Calculations on an isolated sheet of rhombohedral PtSn2Se6 (R-3, no. 148) (layer number N = 1) with r2SCAN+rVV10 yield an energy of cleavage of 0.28 J/m2. Calculations on stannite-type HgCu2SiTe4(102) surface with r2SCAN meta-GGA yield a specific surface energy of 0.35 J/m2. Calculations on YFeBe (Pnma) with r2SCAN meta-GGA yield a cell volume per atom of 17.2 Å³ per atom. With GGA-PBEsol, we obtain for trigonal V4Ba5O15 (P-3m1, no. 164) (in the Ba5Nb4O15 lattice) a lowest Γ-point phonon frequency excluding acoustic modes (imaginary reported as negative) of -349.7 cm-1. Calculations on monoclinic CdCu2SiSe2Te2 (C2, no. 5) with DFT-LDA yield a cell volume per atom of 23.9 Å³ per atom. Calculations on the (V_Ga + Ca_Ga) complex in monoclinic Ga2O3 with PBE0 (remark: Ca_Ga–v_Ga(-4) may not be converged; Ca_Ga–v_Ga can rearrange into a lower defect; v_Ga can rearrange into a lower defect) yield a pairing energy (Ca_Ga[-1] + V_Ga[-3] → (Ca_Ga-V_Ga)[-4], positive if bound) of -0.61 eV. Calculations on trippkeite (CuAs2O4) with r2SCAN meta-GGA yield an energy above hull (E_hull) of 0.0 meV/atom, a cohesive energy of the solid of 4.13 eV per atom and a density of 4.41 g/cc. Experiment gives it a density of 4.49 g/cm³ (trippkeite, single crystal). Calculations on triclinic MgGe4V2O12 (P1, no. 1) with r2SCAN+U yield an antiferromagnetic-to-paramagnetic transition temperature of 5.8 K, a mean-field critical temperature of 14 K, a ΘCW of -5.7 K, a magnon energy bandwidth of 3.9 meV, a fastest spin-wave speed of 1.1 km s⁻¹ and a slowest magnon speed of 0.68 km s⁻¹. Calculations on monoclinic CdCa3F4Cl4 (Pm, no. 6) with HSE06+D3(BJ) yield a cell volume per atom of 19.6 Å³ per atom. Calculations on NiPt (P2/m) with r2SCAN meta-GGA yield a Pt-site μ_spin magnitude (incl. SOC) of 0.15 μB. Calculations on Ca2MnTaO6 (P21/m) with r2SCAN+U yield a density-of-states mass of conduction electrons of 4.5 m0, a conduction-band effective DOS at 300 K of 2.4e+20 cm^-3, an energy separation to the next conduction band of the same spin of 1.21 eV, a valence-band hole effective mass of 7.2 m0, a valence-band density-of-states effective mass of 6.7 m0 and a NV (300 K) of 4.4e+20 cm^-3. With r2SCAN+SOC, we obtain for electrons in InAlSb2 (P-4m2) (remark: The undoped crystal's own electrons and holes change the coefficient by 10 μV/K or more up to 10¹⁸ per cm³ at 900 K, and the second set's often at heavier doping and lower temperature too. Those values hang on the gap, and on giving electrons and holes the same relaxation time. r2SCAN usually makes a gap too narrow. HSE06 gives these bands a gap of 1.02 eV) a peak τ-scaled power factor σS²/τ at 300 K of 12 ×10¹⁰ W/(m K² s), a peak τ-scaled power factor σS²/τ at 600 K of 47 ×10¹⁰ W/(m K² s) and a peak τ-scaled power factor σS²/τ at 900 K of 96 ×10¹⁰ W/(m K² s). Calculations on AgGa3Al12 (P4/mmm) with r2SCAN meta-GGA yield an optical reflectivity R at 450 nm of 92 %, an optical reflectivity R at 550 nm of 93 %, an optical reflectivity R at 633 nm of 93 % and an optical reflectivity R at 650 nm of 93 %. With G₀W₀@r2SCAN, we obtain for tetragonal Mn2CrBa2P2O2 (I4/mmm, no. 139) (start: r²SCAN) an Eg (G0W0/r2SCAN) of 1.12 eV, a minimum spin-conserving direct band gap (r2SCAN+G0W0) of 1.14 eV, a splitting between majority- and minority-spin conduction band minima in r²SCAN-based G0W0 of 0.00 eV and a valence band edge spin splitting (G0W0 on r2SCAN) of 0.00 eV. Calculations on tetragonal LaLiPH (P4/nmm, no. 129) with r2SCAN shifted to the HSE06 gap yield a n⊥c (λ = 589 nm) of 3.86 and a n (E ∥ c, λ = 589 nm) of 4.66. With r2SCAN+rVV10, we obtain for GdSeAt (Pmmn) a computed min. direct gap of 2.25 eV and a computed band gap with SOC of 1.68 eV. Calculations on tetragonal RuLiP (P4/nmm, no. 129) with GGA-PBEsol yield a cell volume per atom of 15.0 Å³ per atom. Calculations on hexagonal SnPt3 (P63/mmc, no. 194) with r2SCAN meta-GGA yield a Vzz at the Sn nucleus of -4.68 ×10²¹ V/m² and a η of the EFG at Sn of 0.00. With HISS, we obtain for cubic RuNb7 (Im-3m, no. 229) a cell volume per atom of 17.1 Å³ per atom. With r2SCAN+rVV10, we obtain for 1T-SnS2 (calculated at 600 K) a median free path of the heat carriers of 29 nm, a median phonon group velocity (heat-carrying modes) of 3.1 km s⁻¹ and a median lifetime of heat-carrying phonons of 7.9 ps. With r2SCAN meta-GGA, we obtain for monoclinic PaFeCsN3 (P21/m, no. 11) a number of electrons in occupied 5p states per Cs atom of 5.9, a barycentre of the filled part of the Cs 5p band referenced to the valence band edge Ev of -9.54 eV, a number of electrons in occupied 3d states per Fe atom of 6.3, a barycentre of the filled part of the Fe 3d band referenced to the valence band edge Ev of -3.07 eV, a number of electrons in occupied 6d states per Pa atom of 1.9 and a barycentre of the filled part of the Pa 6d band referenced to the valence band edge Ev of -3.28 eV. With r2SCAN meta-GGA, we obtain for monoclinic Al7Ru4Mg (C2, no. 5) a mean formation energy of a set of vacancies of 2.09 eV. Calculations on tetragonal In2HgTe4 (I-42m, no. 121) with revTPSS yield an elastic stiffness c33 of 33.4 GPa, an elastic stiffness c44 of 16.7 GPa and an elastic stiffness c66 of 23.3 GPa. Experimentally, In2HgTe4 (I-42m) has a C33 of 44.7 GPa (defect stannite, single crystal, 77 K or room temperature, ultrasonic pulse superposition), a C44 of 21.4 GPa (defect stannite, single crystal, ultrasonic pulse superposition) and a C66 of 24.1 GPa (defect stannite, single crystal, 77 K or room temperature, ultrasonic pulse superposition). Calculations on O on Sb's site in hexagonal antiperovskite Ba3SbN (P63/mmc) (in the growth that favours it most) with r2SCAN+rVV10 with HSE06 band edges (remark: further charges may be stable) yield an E_form (EF at midgap) of 2.04 eV. With r2SCAN+SOC, we obtain for monoclinic Re2BiO6 (C2/c, no. 15) (remark: The undoped crystal's own electrons and holes change the coefficient by 10 μV/K or more up to 10²¹ per cm³ at 300 K, up to 10²¹ at 600 K and up to 10²¹ at 900 K, and the second set's often at heavier doping and lower temperature too. Those values, of which some even have their sign reversed, hang on the overlap, and on giving electrons and holes the same relaxation time. r2SCAN can close a real gap. HSE06 gives these bands no gap) a smallest principal value of intrinsic σ/τ at 300 K of 12 ×10¹⁸ per Ω m s, a smallest principal value of intrinsic σ/τ at 600 K of 11 ×10¹⁸ per Ω m s and a smallest principal value of intrinsic σ/τ at 900 K of 11 ×10¹⁸ per Ω m s. Calculations on monoclinic VPbOBr4 (C2, no. 5) with r2SCAN+U+rVV10 yield a closest V–O contact distance of 1.63 Å, a closest V–Br contact distance of 2.53 Å and a closest Pb–Br contact distance of 3.13 Å. Calculations on HgCd2Se2S (Cmc21) with r2SCAN+rVV10 and r2SCAN yield a largest longitudinal piezoelectric stress constant of 0.44 C/m², a maximum longitudinal piezoelectric coefficient d33* of 11.4 pC/N, a highest shear-mode piezoelectric charge coefficient of 17.9 pC/N, a hydrostatic charge coefficient dh (absolute value) of 1.4 pC/N, a maximum g33 over all directions of 94.0 mV m/N and a largest squared thickness coupling factor of 1.9 %. With r2SCAN meta-GGA, we obtain for tetragonal PtTiHf2N (P4/mmm, no. 123) an interband imaginary permittivity ε″ at 3 eV of 12 and an interband imaginary permittivity ε″ at 5 eV of 9.9. With BEEF-vdW, we obtain for GaAl2N3 (Imm2) (at 3 GPa) a computed energy gap of 3.29 eV. As measured, GaAl2N3 (alloy, P63mc) has a band gap of 4.87 eV (film, optical transmittance and reflectance). Calculations on orthorhombic GaV (Cmcm, no. 63) ((001) plane strained biaxially by -1.5%) with HSE06 hybrid DFT yield a computed energy gap of 0.00 eV. In the lab, unstrained GaV (phase not stated) shows a band gap of 0 eV (a metal, no gap). Calculations on orthorhombic ZnAgPS4 (Pna21, no. 33) with r2SCAN meta-GGA yield a specific heat capacity at constant volume cV (T = 298 K) of 0.459 J/g·K. Calculations on orthorhombic InLaSe2 (Amm2, no. 38) with r2SCAN+rVV10 (remark: has imaginary modes) yield a most negative phonon frequency of -20 cm-1, a highest phonon frequency ω_max of 217 cm-1 and a highest long-wavelength LO phonon frequency ωLO of 214 cm-1.